Computed values

V4Co5Sb5(312) surface [No. 82], top layer Co, then CoSb by r²SCAN -> work function 4.45 eV
PbBeF4 [No. 62] by HSE -> computed least direct gap 6.72 eV, computed band gap with spin-orbit coupling 6.28 eV, computed least direct gap with spin-orbit coupling 6.28 eV
La5InSn2 [No. 140] by r²SCAN -> site moments (In) -0.04 μB, site moments (Sn) -0.04 μB
cinnabar (HgS) [No. 154] by optB86b-vdW -> volume 24.0 Å³/atom [measured: volume 23.55 Å³/atom (diffraction)]
MnSb2O6 [P-31m] by r2SCAN+U -> mean phonon frequency (Mn) 159 cm-1, mean phonon frequency (Sb) 239 cm-1, mean phonon frequency (O) 473 cm-1
RbBeCl3 [Cmc21], +0.8% uniaxial strain along [001] by HSE -> computed smallest direct gap 6.804 eV
MgNiBN [No. 129] by r²SCAN -> mean Bader charge (Mg) 1.74 e, mean Bader charge (Ni) -0.18 e, mean Bader charge (B) 0.78 e, mean Bader charge (N) -2.33 e
BaAc2BeS5 [No. 140] by r²SCAN -> bulk modulus 64 GPa
La3CuSiS7 [No. 173], sulfur vacancy, 6c position, (x, y, z) = (0.12, 0.59, 0.28) by r2SCAN with HSE06 band edges (remark: further charges may be stable) -> zero phonon line (hole capture at charge +1) 1.56 eV, relaxation energy (hole capture at charge +1) 1.43 eV, mean phonon energy (hole capture at charge +1) 18 meV, lower bound on the Huang Rhys factor (hole capture at charge +1) 78.0, classical barrier to nonradiative capture (hole capture at charge +1) 0.00 eV
Nb3Ni2(110) surface [No. 139], t_film = 6.8 Å by r²SCAN -> work function 4.42 eV
RbTlSiSeS2 [C2/m] by r2SCAN+rVV10 -> formation energy -0.97 eV/atom
Hf5Mn4Pd [No. 123] by r²SCAN -> volume 17.0 Å³/atom
PtS(101) surface [No. 84], top layer Pt, then 2 S by r²SCAN -> computed gap at face 0.46 eV
MgSnF4 [No. 15] by r²SCAN -> field gradient Vzz (Mg) -0.99 ×10²¹ V/m², field gradient's asymmetry (Mg) 0.96, quadrupole coupling size (Mg) 4.76 MHz, highest NQR line (Mg) 1.27 MHz, field gradient Vzz (Sn) 6.42 ×10²¹ V/m², field gradient's asymmetry (Sn) 0.70
tetragonal ZrSiS(001)/orthorhombic BaGeO3(001) by r2SCAN+rVV10 with HSE06 band edges (remark: this method failed a lab check: a barrier's change between two metals on one substrate) -> electron barrier 1.93 eV, hole barrier 3.57 eV
ordered Hf0.5Zr0.5Co2Si [No. 123] by r²SCAN -> bulk modulus 198 GPa